When Zr3Bi2Te [Cmcm] is calculated with DFT-r2SCAN, the shear modulus μ is 59.9 GPa, the E-modulus is 148 GPa, the Poisson ratio (ν) is 0.23, the crystal density is 9.15 g/cm3, the bulk modulus −V(∂P/∂V) is 91.7 GPa and the universal elastic anisotropy (A_U) is 0.27.
We ran r2SCAN+rVV10 on (C4H4N2)(C6H2O2F4) [P-1] and found that its shear modulus μ is 7.9 GPa, its E-modulus is 20.2 GPa, its Poisson ratio (ν) is 0.28, its crystal density is 1.82 g/cm3, its bulk modulus −V(∂P/∂V) is 14.5 GPa and its universal elastic anisotropy (A_U) is 4.3.
When SrCo4Ge6 [I-42m] is calculated with DFT-r2SCAN, the shear modulus μ is 63.9 GPa, the E-modulus is 164 GPa, the Poisson ratio (ν) is 0.29, the crystal density is 7.41 g/cm3, the bulk modulus −V(∂P/∂V) is 128 GPa and the universal elastic anisotropy (A_U) is 2.6.
We ran DFT-r2SCAN on La3Ni2PtZn3 [P-62m] and found that its shear modulus μ is 27.9 GPa, its E-modulus is 75.0 GPa, its Poisson ratio (ν) is 0.34, its crystal density is 8.36 g/cm3, its bulk modulus −V(∂P/∂V) is 78.8 GPa and its universal elastic anisotropy (A_U) is 0.27.
Measurements on Yb2Sn2O7 (Fd-3m) find a bulk modulus of 192 GPa (polycrystal, ultrasonic resonance). We ran DFT-r2SCAN on Yb2Sn2O7 pyrochlore and found that its shear modulus μ is 103 GPa, its E-modulus is 261 GPa, its Poisson ratio (ν) is 0.27, its crystal density is 8.41 g/cm3, its bulk modulus −V(∂P/∂V) is 186 GPa and its universal elastic anisotropy (A_U) is 0.05.
We ran DFT-r2SCAN on TiPd6Te [P4/mmm] and found that its shear modulus μ is 45.6 GPa, its E-modulus is 125 GPa, its Poisson ratio (ν) is 0.37, its crystal density is 10.7 g/cm3, its bulk modulus −V(∂P/∂V) is 156 GPa and its universal elastic anisotropy (A_U) is 0.49.
We ran DFT-r2SCAN on ZnRh2O4 [Fd-3m] and found that its shear modulus μ is 62.9 GPa, its E-modulus is 171 GPa, its Poisson ratio (ν) is 0.36, its crystal density is 7.20 g/cm3, its bulk modulus −V(∂P/∂V) is 201 GPa and its universal elastic anisotropy (A_U) is 0.05.
When FeNiAs [Pm] is calculated with DFT-r2SCAN, the shear modulus μ is 52.4 GPa, the E-modulus is 140 GPa, the Poisson ratio (ν) is 0.33, the crystal density is 8.16 g/cm3, the bulk modulus −V(∂P/∂V) is 140 GPa and the universal elastic anisotropy (A_U) is 0.15.
We ran DFT-r2SCAN on AlNb3(AsO4)6 [R3] and found that its shear modulus μ is 32.9 GPa, its E-modulus is 77.2 GPa, its Poisson ratio (ν) is 0.17, its crystal density is 3.72 g/cm3, its bulk modulus −V(∂P/∂V) is 38.9 GPa and its universal elastic anisotropy (A_U) is 0.69.
When Mn2AgZn9 [P4/mmm] is calculated with DFT-r2SCAN, the shear modulus μ is 45.3 GPa, the E-modulus is 118 GPa, the Poisson ratio (ν) is 0.30, the crystal density is 7.85 g/cm3, the bulk modulus −V(∂P/∂V) is 97.0 GPa and the universal elastic anisotropy (A_U) is 1.0.
When NaTaN2 [R-3m] is calculated with DFT-r2SCAN, the shear modulus μ is 107 GPa, the E-modulus is 258 GPa, the Poisson ratio (ν) is 0.21, the crystal density is 8.10 g/cm3, the bulk modulus −V(∂P/∂V) is 136 GPa and the universal elastic anisotropy (A_U) is 1.8.
Experiment gives FePt (L1_0 tetragonal, P4/mmm) a bulk modulus of 231 GPa (300 K, high-pressure synchrotron powder XRD). Experiment gives FePt (tetraferroplatinum, P4/mmm) a density of 15.07 g/cm³. We ran DFT-r2SCAN on L10 FePt [P4/mmm] and found that its shear modulus μ is 88.6 GPa, its E-modulus is 234 GPa, its Poisson ratio (ν) is 0.32, its crystal density is 15 g/cm3, its bulk modulus −V(∂P/∂V) is 218 GPa and its universal elastic anisotropy (A_U) is 0.84.
When YCu2Zn2 [I4/mmm] is calculated with DFT-r2SCAN, the shear modulus μ is 29.1 GPa, the E-modulus is 79.4 GPa, the Poisson ratio (ν) is 0.36, the crystal density is 6.92 g/cm3, the bulk modulus −V(∂P/∂V) is 96.1 GPa and the universal elastic anisotropy (A_U) is 0.84.
When MgTe [P6_422] is calculated with r2SCAN+rVV10, the shear modulus μ is 15 GPa and the E-modulus is 40 GPa.
We ran DFT-r2SCAN on Ag3MnSc3Se8 [R-3m] and found that its shear modulus μ is 15.6 GPa, its E-modulus is 43.0 GPa, its Poisson ratio (ν) is 0.38, its crystal density is 5.54 g/cm3, its bulk modulus −V(∂P/∂V) is 58.4 GPa and its universal elastic anisotropy (A_U) is 3.9.
When GaAl3N4 [P-43m] is calculated with DFT-r2SCAN, the shear modulus μ is 126 GPa and the E-modulus is 315 GPa.
When La2Co2SnGeC [Cm] is calculated with DFT-r2SCAN, the shear modulus μ is 30.9 GPa, the E-modulus is 82.7 GPa, the Poisson ratio (ν) is 0.34, the crystal density is 7.26 g/cm3, the bulk modulus −V(∂P/∂V) is 79.7 GPa and the universal elastic anisotropy (A_U) is 2.9.
We ran DFT-r2SCAN on K8Pb2O7(O2) [P1] and found that its shear modulus μ is 15 GPa and its E-modulus is 39 GPa.
We ran DFT-r2SCAN on BaSrAg [C2/m] and found that its shear modulus μ is 7.9 GPa, its E-modulus is 20.2 GPa, its Poisson ratio (ν) is 0.29, its crystal density is 4.26 g/cm3, its bulk modulus −V(∂P/∂V) is 15.4 GPa and its universal elastic anisotropy (A_U) is 0.55.
When CoCr2SeS3 [Imm2] is calculated with DFT-r2SCAN, the shear modulus μ is 44.2 GPa, the E-modulus is 114 GPa, the Poisson ratio (ν) is 0.28, the crystal density is 4.44 g/cm3, the bulk modulus −V(∂P/∂V) is 87.7 GPa and the universal elastic anisotropy (A_U) is 0.21.
When NaC6O2Br4 [P21/c] is calculated with r2SCAN+rVV10, the shear modulus μ is 11.1 GPa, the E-modulus is 27.5 GPa, the Poisson ratio (ν) is 0.24, the crystal density is 3.26 g/cm3, the bulk modulus −V(∂P/∂V) is 16.1 GPa and the universal elastic anisotropy (A_U) is 1.3.
We ran DFT-r2SCAN on Ca3Ni2Zn9 [Immm] and found that its shear modulus μ is 28.2 GPa, its E-modulus is 74.2 GPa, its Poisson ratio (ν) is 0.32, its crystal density is 5.67 g/cm3, its bulk modulus −V(∂P/∂V) is 65.7 GPa and its universal elastic anisotropy (A_U) is 1.1.
When L10 VIr [P4/mmm] is calculated with DFT-r2SCAN, the shear modulus μ is 137 GPa, the E-modulus is 352 GPa, the Poisson ratio (ν) is 0.29, the crystal density is 14.7 g/cm3, the bulk modulus −V(∂P/∂V) is 275 GPa and the universal elastic anisotropy (A_U) is 0.76.
We ran DFT-PBEsol on Sc3SnB [Pm-3m] and found that its shear modulus μ is 73 GPa and its E-modulus is 172 GPa.
When PbBrF [P4/nmm] is calculated with DFT-r2SCAN, the shear modulus μ is 17 GPa and the E-modulus is 45 GPa.
When CeAgSn [P6_3mc] is calculated with DFT-r2SCAN, the shear modulus μ is 40.4 GPa, the E-modulus is 101 GPa, the Poisson ratio (ν) is 0.25, the crystal density is 7.84 g/cm3, the bulk modulus −V(∂P/∂V) is 64.6 GPa and the universal elastic anisotropy (A_U) is 0.29.
We ran DFT-r2SCAN on Zr2NiAu3Al2 [P3m1] and found that its shear modulus μ is 60.5 GPa, its E-modulus is 160 GPa, its Poisson ratio (ν) is 0.32, its crystal density is 10.5 g/cm3, its bulk modulus −V(∂P/∂V) is 151 GPa and its universal elastic anisotropy (A_U) is 0.30.
We ran r2SCAN+U on CoVO4 [Cc] and found that its shear modulus μ is 90 GPa and its E-modulus is 233 GPa.
When CaInF5 [C2/c] is calculated with DFT-r2SCAN, the shear modulus μ is 27.3 GPa, the E-modulus is 72.8 GPa, the Poisson ratio (ν) is 0.33, the crystal density is 3.68 g/cm3, the bulk modulus −V(∂P/∂V) is 72.1 GPa and the universal elastic anisotropy (A_U) is 5.9.
When CaY4Te5 [I4/m] is calculated with r2SCAN+rVV10, the shear modulus μ is 29.0 GPa, the E-modulus is 75.5 GPa, the Poisson ratio (ν) is 0.30, the crystal density is 5.86 g/cm3, the bulk modulus −V(∂P/∂V) is 63.0 GPa and the universal elastic anisotropy (A_U) is 3.8.
We ran DFT-r2SCAN on Sr7AuGa16Te16Se16 [P2] and found that its shear modulus μ is 16 GPa and its E-modulus is 39 GPa.
When Zr4RhBi2 [I4/mcm] is calculated with DFT-r2SCAN, the shear modulus μ is 49.4 GPa, the E-modulus is 125 GPa, the Poisson ratio (ν) is 0.26, the crystal density is 8.78 g/cm3, the bulk modulus −V(∂P/∂V) is 86.0 GPa and the universal elastic anisotropy (A_U) is 0.17.